{"compound": "Na₂CoSi₄O₁₀", "space_group": "P1̄, No. 2", "method": "r2SCAN+U", "TCW [K]": 4.8}
{"compound": "Ca₂FeGaO₅ (calcium iron gallium oxide)", "space_group": "Pnma, No. 62", "system": "600 K", "method": "r2SCAN+U", "phonon thermal conductivity (κph) [W/m·K]": 2.2, "κL (isotopically pure) [W/m·K]": 2.2, "κ_lat (grain size 100 nm) [W/m·K]": 2.0, "phonon thermal diffusivity Dph [mm²/s]": 0.69, "CV [MJ/(m³ K)]": 3.15, "heat-capacity-weighted relative anharmonic linewidth (% of phonon frequency)": 7.7}
{"compound": "Ba₈N₂S", "space_group": "C2/m, No. 12", "method": "r2SCAN+rVV10", "remark": "metallic, and in good metals electrons carry most of the heat", "K/μ": 2.29, "longitudinal sound velocity vL [km s⁻¹]": 2.01, "shear sound velocity [km s⁻¹]": 1.05, "average sound velocity [km s⁻¹]": 1.18, "θD [K]": 94, "minimal lattice thermal conductivity (k_min) [W/m·K]": 0.17}
{"compound": "In₂S₂Se", "system": "point defect Sb_Se in a sheet, with 11.1% antimony", "method": "MS0", "remark": "doubtful", "cell spin magnetic moment [Bohr magnetons]": 1}
{"compound": "AgGaTeS", "space_group": "Cc, No. 9", "method": "r2SCAN+rVV10", "magnetic moment [Bohr magnetons per atom]": 0.00}
{"compound": "Ba₃Pt₂Sb₄ (barium platinum antimonide)", "space_group": "C2/m, No. 12", "method": "r2SCAN+rVV10", "Ba-5d N(EF) per eV per Ba atom": 0.18, "Pt-5d N(EF) per eV per Pt atom": 0.22, "Sb-5s N(EF) per eV per Sb atom": 0.015, "Sb-5p N(EF) per eV per Sb atom": 0.30}
{"compound": "chalcopyrite CuGaS₂", "space_group": "I4̄2d, No. 122", "system": "uniaxial strain ∥ [110]: -1%", "method": "HISS+SOC", "lowest zone-centre optic mode frequency (negative when imaginary) [cm⁻¹]": 85.01}
{"compound": "YCu2Ga2", "space_group": "Fmmm", "method": "PET-OMAD-S (machine-learned potential)", "V/N [Å³/atom]": 16.6}
{"compound": "CdNi/a-HfSiO₄", "method": "r2SCAN with HSE06 band edges", "remark": "a learned potential made the glass; doubtful", "φBp [eV]": 4.79}
{"compound": "Y-Cu-Sn compound Y₂CuSn₄", "space_group": "Amm2, No. 38", "method": "DFT-r2SCAN", "volume-normalized absorption cross section of a small nanosphere in water (400–700 nm) [μm²/μm³]": 13, "volume-normalized absorption cross section of a small nanosphere in water (700–1350 nm) [μm²/μm³]": 4.6}
{"compound": "Sr-Ir-Zn-Ga compound Sr₂IrZn₃Ga₄", "space_group": "P4̄m2, No. 115", "method": "DFT-r2SCAN", "average Bader charge of Sr [e]": 1.37, "average Bader charge of Ir [e]": -1.24, "average Bader charge of Zn [e]": -0.24, "average Bader charge of Ga [e]": -0.20}
{"compound": "Cr₂Te₄O₁₁", "space_group": "P2₁/c, No. 14", "system": "(100) slab, O-terminated, with Te, O and O beneath", "method": "r2SCAN+U", "position of filled surface states above the valence band edge [eV]": 0.52, "average surface stress (fxx + fyy)/2 (positive in tension) [N/m]": 0.8}
{"compound": "AgGeSiAs₃", "space_group": "Cm, No. 8", "system": "(001) slab", "method": "RPBE", "RPBE ΔE_ads(*O) [eV]": 0.10, "ΔE_ads(CO) at the RPBE level [eV]": -0.13, "O adsorption energy minus CO adsorption energy (RPBE) [eV]": 0.24}
{"compound": "Ca2AuZn3", "space_group": "Fmmm", "method": "DFT-r2SCAN", "(ρλ)_max (worst transport axis) [×10⁻¹⁶ Ω m²]": 15.6}
{"compound": "Fe2MoO6", "space_group": "P-1", "method": "r2SCAN+U", "calculated VBM–CBM gap [eV]": 2.33}
{"compound": "Sc4NiPt2", "space_group": "R-3m", "method": "Eliashberg theory (on r2SCAN's linear response, with PBEsol's spin-orbit correction)", "Sommerfeld constant from r2SCAN with any spin-orbit coupling correction included [mJ/(mol K²)]": 8.90, "r2SCAN superconducting critical temperature from the anisotropic Eliashberg equations with any spin–orbit coupling (SOC) correction applied [K]": 0.0, "electron-phonon coupling strength": 0.19, "superconducting critical temperature Tc from the isotropic Eliashberg equations [K]": 0.0, "λ × mean-squared phonon energy from r2SCAN (SOC correction included, if any) [meV²]": 71, "logarithmic moment ω_log of the Eliashberg spectral function at the r2SCAN level, after any spin-orbit correction [meV]": 15.5}
{"compound": "BaSrAg₂S₂F₂", "space_group": "P4mm, No. 99", "method": "DFT-r2SCAN", "remark": "signs depend on the cell's orientation", "e15 component of the piezoelectric stress tensor [C m⁻²]": -0.26, "e31 component of the piezoelectric stress tensor [C m⁻²]": -0.18, "e33 component of the piezoelectric stress tensor [C m⁻²]": 0.00}
{"compound": "Ca4AgAuN2", "space_group": "Amm2", "method": "DFT-r2SCAN", "V/N [Å³/atom]": 19.9}
{"compound": "C₄H₁₀N₁₀O₈P₂Zn₃", "space_group": "C2/c, No. 15", "method": "r2SCAN+rVV10", "energy separation ΔE to the next valence band [eV]": 0.00}
{"compound": "AgAlGe₂O₆", "space_group": "C2/c, No. 15", "system": "point defect Geᵢ", "method": "DFT-HSE06", "remark": "further charges may be stable", "(+/0) donor level above the valence band [eV]": 2.67, "(+/0) donor level below the conduction band [eV]": 0.57}
{"compound": "VOCl", "space_group": "Pmmn, No. 59", "method": "r2SCAN+U+rVV10", "per cent change in a-axis length for a unit-cell volume change of 1 per cent": 0.09, "percent change in lattice parameter b per 1% change in volume": 0.06, "percentage change in lattice constant c for a volume change of 1%": 0.84}
{"compound": "Zn-Ga-Al compound ZnGa₁₂Al₇", "space_group": "R3̄, No. 148", "method": "DFT-r2SCAN", "imaginary dielectric function ε2 (interband only) at 0.5 eV": 359, "imaginary dielectric function ε2 (interband only) at 0.75 eV": 206, "imaginary dielectric function ε2 (interband only) at 1 eV": 124, "imaginary dielectric function ε2 (interband only) at 1.25 eV": 74, "imaginary dielectric function ε2 (interband only) at 1.5 eV": 48, "imaginary dielectric function ε2 (interband only) at 2 eV": 22}
{"compound": "BaSrPb₂I₈ (barium strontium lead iodide)", "space_group": "P2/m, No. 10", "method": "r2SCAN+rVV10", "formation energy relative to the convex hull [meV per atom]": 65, "cohesive energy (E_coh) [eV atom⁻¹]": 3.15, "mass density [g/cc]": 4.93, "formation energy with SOC [eV atom⁻¹]": -1.258}
{"compound": "alpha-Al₂O₃", "system": "nearest-neighbor N_O–V_Al pair", "method": "DFT-r2SCAN", "remark": "N_O–v_Al can rearrange into a lower defect", "metastable (-/2-) double acceptor level above the valence band [eV]": 2.13, "metastable (2-/3-) triple acceptor level above the valence band [eV]": 2.18}
{"compound": "V", "space_group": "Im3̄m, No. 229", "system": "(310) slab", "method": "DFT-r2SCAN", "WF [eV]": 3.85, "observed": "V (Im-3m): work function = 4.11 eV (mean of literature values)"}
{"compound": "BiInSeS₂", "space_group": "P2₁/m, No. 11", "method": "r2SCAN+rVV10", "formation energy relative to the convex hull [meV per atom]": 110, "cohesive energy (E_coh) [eV atom⁻¹]": 3.31, "mass density [g/cc]": 5.81, "formation energy with SOC [eV atom⁻¹]": -0.442}
{"compound": "RbK2TlCl4", "space_group": "P2/m", "method": "r2SCAN+rVV10", "formation energy relative to the convex hull [meV per atom]": 12, "cohesive energy (E_coh) [eV atom⁻¹]": 3.29, "mass density [g/cc]": 3.32, "formation energy with SOC [eV atom⁻¹]": -1.984}
{"compound": "MnS", "space_group": "P63/mmc", "system": "transition: Néel", "method": "HSE06 fit to orders", "MFA antiferromagnetic ordering temperature T_N by total-energy mapping with the HSE06 hybrid functional [K]": 634, "Curie–Weiss temperature ΘCW from a spin-model fit to HSE06 energies of magnetic orders [K]": -936, "magnon band width W_mag (HSE06 fit to spin configurations) [meV]": 71, "magnon velocity from HSE06 energy mapping [km s⁻¹]": 32.1, "observed": "MnS (Fm-3m): Curie-Weiss temperature = -465 K"}
{"compound": "Ra₃In₄O₉ (radium indium oxide)", "space_group": "R3̄m, No. 166", "method": "DFT-r2SCAN", "formation energy relative to the convex hull [meV per atom]": 0.0, "cohesive energy (E_coh) [eV atom⁻¹]": 4.65, "mass density [g/cc]": 8.40, "formation energy with SOC [eV atom⁻¹]": -2.176}
{"compound": "PtSe2", "space_group": "R-3m", "method": "r2SCAN+rVV10", "rate of change of the top mode's frequency with pressure [cm-1/GPa]": 2.0, "Grüneisen parameter γi of the highest-wavenumber mode": 0.23, "min. Grüneisen γ (modes ≥ 50 cm-1)": 0.07, "bulk modulus of elasticity [GPa]": 28}
{"compound": "Nb-Rh-Au compound NbRhAu", "space_group": "I4mm, No. 107", "method": "DFT-r2SCAN", "remark": "metallic, and in good metals electrons carry most of the heat", "K/μ": 4.27, "longitudinal sound velocity vL [km s⁻¹]": 4.55, "shear sound velocity [km s⁻¹]": 1.92, "average sound velocity [km s⁻¹]": 2.18, "θD [K]": 255, "minimal lattice thermal conductivity (k_min) [W/m·K]": 0.72}
{"compound": "Ag₈Ga₇BTe₈S₈", "space_group": "P1, No. 1", "method": "HSEsol", "heat of formation [eV atom⁻¹]": -0.42}